| formula | symmetry | case | method | remark | result | measured |
|---|---|---|---|---|---|---|
| hexagonal lithium iodate | - | - | r2SCAN | doubtful: the cell isn't fully relaxed | calculated bandgap 4.20 eV | band gap 4.37 eV (298 K) |
| NbGaPb₂O₆ | Cmc2₁, orthorhombic | - | r2SCAN | - | effective mass of electrons 1.89 m₀ | - |
| HfSiC2 | P3m1 | Al substituting for Si (site 2 of 2), 1 in 8 | vdW-DF-cx | - | calculated largest energy gap near the Fermi level 0.980 eV; calculated E_gap (HOMO-LUMO) 0.000 eV | - |
| HfSrCl₆ | Fddd, orthorhombic | - | PBE | - | calculated density 2.86 g/cm³; energy relative to competing phases 10 meV atom⁻¹; crystal binding energy relative to isolated atoms 4.19 eV atom⁻¹ | - |
| aluminum orthophosphate | I4̄, tetragonal | - | the RPA on formation and cohesion (on PBEsol's orbitals) | - | formation energy in the random phase approximation -2.80 eV atom⁻¹; RPA atomization energy per atom 5.50 eV atom⁻¹ | AlPO4 (phase not stated): formation enthalpy -1733.8 kJ/mol, or -2.9949 eV/atom (single crystal, 298 K) |
| cadmium dihydroxide | P2₁, monoclinic | - | rev-vdW-DF2 | - | calculated density 5.06 g/cm³; energy relative to competing phases 16 meV atom⁻¹ | Cd(OH)2 (hexagonal, P-3m1): density 4.79 g/cm³ |
| rhombohedral potassium metaniobate | R3m, rhombohedral | -0.5% uniaxial strain along [0001] | PBEsol | - | lowest ω_opt(Γ) (< 0 if imaginary) 178.2 cm⁻¹; directionally averaged lattice thermal conductivity κ_L at room temperature 8.240 W/mK; lattice thermal conductivity perpendicular to the c axis at room temperature 8.378 W/mK; c-axis κ_lat at room temperature 7.965 W/mK; direction-averaged lattice contribution to the thermal conductivity at room temperature with every element isotopically pure 8.289 W/mK | unstrained KNbO3 (orthorhombic, Amm2): thermal conductivity 4 W/(m K) |
| Ca₂BN₂F | Immm, orthorhombic | - | r2SCAN | - | V/N 13.7 Å³/atom | Ca2BN2F (Pnma): volume 13.91 Å³/atom (diffraction) |
| alpha-manganese monotelluride | P6₃/mmc, hexagonal | -2% biaxial strain in the (0001) plane | SCAN | - | maximum atom-resolved spin moment 4.130 μB | unstrained MnTe (NiAs type, P63/mmc): ordered moment 5 μB (for Mn) |
| IrSeBr | F4̄3m, cubic | - | r2SCAN+rVV10, averaged at 300 K | - | average effective mass of holes 1.489 m₀ | - |
| B1 caesium chloride | - | - | PBE | - | modulus of rigidity (Hill average) 6.07 GPa; Young's modulus E in the Hill approximation 15.64 GPa; single-crystal elastic constant C11 26.87 GPa; single-crystal elastic constant C12 5.01 GPa; single-crystal elastic constant C44 4.01 GPa | CsCl (CsCl type, Pm-3m): shear modulus 9.91 GPa (293 K, Hill average from single-crystal constants, ultrasonic pulse); CsCl (Pm-3m): Young's modulus 25 GPa |
| CdCaO₂ | P4/mmm, tetragonal | - | PBEsol | - | compression modulus 128 GPa | - |
| NpOF3 | R3m | - | r2SCAN+D4 | - | calculated bandgap 1.68 eV | - |
| IrTa₂B₂ | Pnnm, orthorhombic | no spin | PBE | - | E_form -0.72 eV atom⁻¹ | - |
| TcRb₂OF₄ | Cmcm, orthorhombic | - | r2SCAN | - | largest site-resolved magnetic moment 1.39 μB; J_s 0.00 T | - |
| PtPdS₂(100) surface | P2/m, monoclinic | 15.3 Å film | PBE | - | γ_surf 0.56 J m⁻² | - |
| Cs4FeS2I2 | Cmmm | - | r2SCAN+rVV10 | - | calculated density 4.09 g/cm³; energy relative to competing phases 48 meV atom⁻¹; crystal binding energy relative to isolated atoms 3.29 eV atom⁻¹ | - |
| CoTlS₂ | R3̄m, rhombohedral | - | r2SCAN | - | V/N 18.7 Å³/atom | - |
| AlBP2 | R3m | +1.6% uniaxial strain along [0001] | PBEsol | - | lowest ω_opt(Γ) (< 0 if imaginary) 134.3 cm⁻¹ | - |
| SnPbRb₂Po₄ | I4̄2m, tetragonal | - | r2SCAN+rVV10 | - | V/N 39.7 Å³/atom | - |
| Al₆TiTa | Cmmm, orthorhombic | - | PET-OMAD-S (machine-learned potential) | - | E_form -0.37 eV atom⁻¹ | - |
| NiB₂S₂ | P3̄m1, trigonal | - | PBE | - | magnetic moment per atom 0.00 Bohr magnetons per atom | - |
| PdSeS | P2₁, monoclinic | gap: HSE06, wavelength: 2000, thickness: 500 | r2SCAN+rVV10 with independent particles and HSE06's gap, at long wavelengths | - | independent-particle refractive index in the long-wavelength limit 3.33; static birefringence Δn (IPA) 0.908 | - |
| BeCuTl₂Cl₆ | P2₁/m, monoclinic | - | r2SCAN+rVV10 | - | E_form -1.24 eV atom⁻¹ | - |